Q: What does HSE06 hybrid DFT give for TiMo3CN3 (Pm-3m) (at the lattice parameters of TiNb3CN3)?
A: The mean density of states in a window of roughly ±0.2 eV centred on EF is 0.508 states/eV per atom.

Task: estimate the vdW-DF-cx result for the niobium nickel silicide NbNi6Si (P-6m2) (at the lattice parameters of NbNi6Ga).
Answer: mean density of states in a window of roughly ±0.2 eV centred on EF 0.444 states/eV per atom

Q: What does PBEsol+SOC give for the potassium uranium telluride KU2Te6 (Immm) (uniaxial [001] strain of +0.75%)?
A: The mean density of states in a window of roughly ±0.2 eV centred on EF is 1.323 states/eV per atom, the largest single-site spin moment (m_max) is 1.597 Bohr magnetons and the maximum absolute local orbital moment is 2.297 Bohr magnetons.

Q: What does PBEsol+SOC give for the (110) surface plane of TiCo2Al3 intermetallic (P4/mmm) (4.0 Å thick layer)?
A: The mean density of states in a window of roughly ±0.2 eV centred on EF is 0.762 states/eV per atom, the largest single-site spin moment (m_max) is 0.647 Bohr magnetons and the maximum absolute local orbital moment is 0.062 Bohr magnetons.

Task: estimate the mBEEF result for the lutetium tantalum arsenide LuTaAs2 (P63/mmc).
Answer: mean density of states in a window of roughly ±0.2 eV centred on EF 0.069 states/eV per atom

Q: What does HISS give for the (11-20) surface plane of Gd2Tl intermetallic (P63/mmc) (5.4 Å thick layer)?
A: The mean density of states in a window of roughly ±0.2 eV centred on EF is 0.547 states/eV per atom and the spin polarization P close to the Fermi level is -2.04 %.

Q: What does HSE06 hybrid DFT give for Sr2Zn3Al5 intermetallic (P-4m2) (ε_biax = -1.5% in the (110) plane) (remark: doubtful)?
A: The mean density of states in a window of roughly ±0.2 eV centred on EF is 0.300 states/eV per atom.

Q: What does DFT (PBEsol) give for BaAg3In (I4mm)?
A: The mean density of states in a window of roughly ±0.2 eV centred on EF is 0.459 states/eV per atom.

Task: estimate the r2SCAN meta-GGA result for the iron manganese boride FeMn3B2 (Fmm2) (ε_biax = +2% in the (001) plane).
Answer: mean density of states in a window of roughly ±0.2 eV centred on EF 1.079 states/eV per atom, E_strained − E_unstrained 8.449 meV/atom and average of the two in-plane principal stresses (tension taken as positive) 7.545 GPa

Q: What does HSE06 hybrid DFT give for MgY2Ni2 intermetallic (Immm) (at 1.5 gigapascals)?
A: The mean density of states in a window of roughly ±0.2 eV centred on EF is 0.548 states/eV per atom.

Q: What does r2SCAN meta-GGA give for YPd3P (I4mm)?
A: The mean density of states in a window of roughly ±0.2 eV centred on EF is 0.572 states/eV per atom, the VRH shear modulus G is 44.55 GPa, the VRH Young's modulus is 121.1 GPa, the elastic stiffness coefficient c11 is 175.7 GPa, the elastic stiffness coefficient c12 is 125.8 GPa and the elastic stiffness coefficient c13 is 119.3 GPa.

Task: estimate the TASK result for ScCoCuSn intermetallic (F-43m).
Answer: mean density of states in a window of roughly ±0.2 eV centred on EF 0.687 states/eV per atom and average Fermi velocity 3.570 10⁵ m/s

Q: What does DFT-LDA give for the (110) surface plane of IrCoGa2 intermetallic (P4/mmm) (4.2 Å thick layer)?
A: The mean density of states in a window of roughly ±0.2 eV centred on EF is 1.290 states/eV per atom, the spin polarization P close to the Fermi level is -57.89 % and the largest single-site spin moment (m_max) is 1.121 Bohr magnetons.

Q: What does r2SCAN meta-GGA give for CoFe7 intermetallic (Fm-3m)?
A: The mean density of states in a window of roughly ±0.2 eV centred on EF is 0.873 states/eV per atom, the spin polarization P close to the Fermi level is -69.43 % and the largest single-site spin moment (m_max) is 2.903 Bohr magnetons.

Task: estimate the r2SCAN+SOC result for the hafnium palladium selenide HfPd2Se6 (C2/m) (at the lattice parameters of PtPd2Se6).
Answer: mean density of states in a window of roughly ±0.2 eV centred on EF 0.354 states/eV per atom

Q: What does r2SCAN meta-GGA give for Mg3Ir2RhGa3 intermetallic (P-62m) (remark: doubtful)?
A: The mean density of states in a window of roughly ±0.2 eV centred on EF is 0.352 states/eV per atom.

Task: estimate the DFT (PBEsol) result for HfCuIr2Co2Al2 (P-4m2) (ε_biax = -3% in the (001) plane).
Answer: mean density of states in a window of roughly ±0.2 eV centred on EF 0.512 states/eV per atom, E_strained − E_unstrained 13.02 meV/atom and average of the two in-plane principal stresses (tension taken as positive) -4.275 GPa

Q: What does WC give for the bismuth lanthanum aluminum oxide Bi2LaAlO6 (P4/mmm)?
A: The mean density of states in a window of roughly ±0.2 eV centred on EF is 0.084 states/eV per atom.

Q: What does r2SCAN meta-GGA give for the iron chromium sulfide FeCr2S4 (C2/m) (ε_biax = -1.6% in the (001) plane)?
A: The mean density of states in a window of roughly ±0.2 eV centred on EF is 0.550 states/eV per atom, the E_strained − E_unstrained is 6.076 meV/atom and the average of the two in-plane principal stresses (tension taken as positive) is -4.706 GPa.

Task: estimate the DFT (PBEsol) result for Mn2AlB2 MAB phase (ε_biax = -1.2% in the (100) plane).
Answer: mean density of states in a window of roughly ±0.2 eV centred on EF 0.534 states/eV per atom, spin polarization P close to the Fermi level 12.31 %, largest single-site spin moment (m_max) 0.299 Bohr magnetons, E_strained − E_unstrained 3.706 meV/atom and average of the two in-plane principal stresses (tension taken as positive) -5.739 GPa
Experiment gives unstrained Mn2AlB2 (Cmmm) an ordered moment of 0.71 μB (for Mn, at 1.6 K, by neutron diffraction).

Task: estimate the DFT (PBEsol) result for the hafnium niobium silicide HfNbSi (Ima2).
Answer: mean density of states in a window of roughly ±0.2 eV centred on EF 0.581 states/eV per atom, VRH shear modulus G 118.1 GPa, VRH Young's modulus 288.9 GPa, intraband plasma frequency ωp (isotropic average) 3.794 eV, direction-averaged ρλ 14.10 10⁻¹⁶ Ω m² and ν (Hill average) 0.223

Q: What does HSE06 hybrid DFT give for the tantalum platinum nitride Ta3PtN (Pmmm)?
A: The mean density of states in a window of roughly ±0.2 eV centred on EF is 0.462 states/eV per atom.

Q: What does r2SCAN meta-GGA give for Nb5Mo intermetallic (Cmmm) (uniaxial [010] strain of -1.2%)?
A: The mean density of states in a window of roughly ±0.2 eV centred on EF is 1.218 states/eV per atom, the E_strained − E_unstrained is -0.030 meV/atom and the uniaxial stress (+ tensile, − compressive) is -0.086 GPa.

Task: estimate the N12 result for the lanthanum yttrium nickel germanide LaYNi2Ge4 (Amm2).
Answer: mean density of states in a window of roughly ±0.2 eV centred on EF 0.469 states/eV per atom

Task: estimate the mBEEF result for Zn3Al intermetallic (R-3m) (remark: doubtful).
Answer: mean density of states in a window of roughly ±0.2 eV centred on EF 0.263 states/eV per atom and average Fermi velocity 11.81 10⁵ m/s

Q: What does r2SCAN meta-GGA give for BaMgAgGa intermetallic (R3m) (+3.6% uniaxial deformation along [0001], cell otherwise fixed)?
A: The mean density of states in a window of roughly ±0.2 eV centred on EF is 0.616 states/eV per atom, the average Fermi velocity is 3.795 10⁵ m/s and the uniaxial stress (+ tensile, − compressive) is 1.954 GPa.

Q: What does r2SCAN meta-GGA give for Zr2CuPdAl2 (C2/m) (remark: doubtful: two programs disagree under PBEsol)?
A: The mean density of states in a window of roughly ±0.2 eV centred on EF is 0.541 states/eV per atom and the largest single-site spin moment (m_max) is 0.709 Bohr magnetons.

Q: What does HSE06 hybrid DFT give for CrAsSiO (P4/nmm) (remark: doubtful)?
A: The mean density of states in a window of roughly ±0.2 eV centred on EF is 0.118 states/eV per atom.

Task: estimate the HSE06 hybrid DFT result for NiAu3 intermetallic (P4/mmm).
Answer: mean density of states in a window of roughly ±0.2 eV centred on EF 0.320 states/eV per atom

Task: estimate the r2SCAN+rVV10 result for the vanadium selenide V2Se (P4/nmm).
Answer: mean density of states in a window of roughly ±0.2 eV centred on EF 0.781 states/eV per atom

Task: estimate the DFT (PBEsol) result for Al3Ni2 (Immm).
Answer: mean density of states in a window of roughly ±0.2 eV centred on EF 0.427 states/eV per atom

Q: What does SOGGA11 give for V2AuCu (P4mm)?
A: The mean density of states in a window of roughly ±0.2 eV centred on EF is 1.416 states/eV per atom, the average Fermi velocity is 1.971 10⁵ m/s, the intraband plasma frequency ωp (isotropic average) is 3.957 eV, the intraband plasma energy for polarisation parallel to the basal plane is 4.264 eV, the intraband plasma frequency ωp (E ∥ c) is 3.257 eV and the direction-averaged ρλ is 8.434 10⁻¹⁶ Ω m².